Crystal	Symmetry	System	Functional	Result	experiment
InAl3N2PAs	P1	-	r2SCAN	volumetric mass density 4.215 g/cm3; nearest-neighbor distance averaged over all atoms 2.079 Å; lattice parameter along the a axis 5.052 Å; unit-cell edge length b 5.195 Å; lattice constant c 6.038 Å; mean nearest-neighbour (NN) distance of indium for a coordination number of 2 2.245 Å	-
MgBi2F12	P-1	T = 300 K	r2SCAN+rVV10	median mean free path of heat-carrying phonons 14 nm; thermal-conductivity-weighted median phonon group velocity 1.7 km/s; median phonon scattering time for heat-carrying modes 6.8 ps	-
Ag2FeInO4	P-3m1	-	r2SCAN+U	n(Ag 4d) per atom summed over filled states 9.7; VBM-referenced center of mass of the occupied Ag 4d partial DOS -3.03 eV; n(Fe 3d) per atom summed over filled states 5.6; VBM-referenced center of mass of the occupied Fe 3d partial DOS -6.40 eV; n(In 5s) per atom summed over filled states 0.5; VBM-referenced center of mass of the occupied In 5s partial DOS -5.73 eV	-
PdEuKO3(1 0 0) surface	C2/m	top layer O, then EuO, from the bulk band edges	HSE06	surface IP 3.98 eV	-
BaPtGeO6	P312	at 600 K	r2SCAN	frequency at 50% cumulative lattice thermal conductivity 57 cm-1; frequency at 90% cumulative lattice thermal conductivity 156 cm-1	-
Mg2InGa	P4/mmm	-	r2SCAN	avg. Bader vol. (Mg) 7.4 Å3; avg. Bader vol. (In) 36.0 Å3; avg. Bader vol. (Ga) 31.6 Å3	-
CdPF6Cl	P1	-	r2SCAN+rVV10	hole mass 3° off the a-axis 5.3 m₀; hole mass along an axis tilted 16° from [011] 33 m₀	-
AgTlTeO3	Iba2	-	r2SCAN and r2SCAN+rVV10	high-frequency dielectric constant ε∞ 5.41; ε_ionic 9.62; refraction index 2.33; birefringence magnitude 0.046; sub-gap reflectivity R 0.159; electronic polarizability αe 14.8 Å³ per formula unit	-
monoclinic IrSrO3(1 1 0) surface	-	top layer half a plane of O, then Ir (out of SrIr) and SrIr	r2SCAN	E_vac − EF 4.45 eV	IrSrO3 (orthorhombic perovskite, Pnma): work function = 5.3 eV (film, XPS secondary electron cut-off)
C18H13BrS	P-1	-	r2SCAN+rVV10	VBM-referenced center of mass of the occupied Br 4p partial DOS -3.04 eV	-
L12 PtPd3	Pm-3m	-3% biaxial strain in the (001) plane, other dimensions held	optB86b-vdW	lowest ω_opt(Γ) (< 0 if imaginary) 148.8 cm-1	-
TiTlKO3	C2/c	-	HSE06	calculated band gap Eg 3.78 eV	-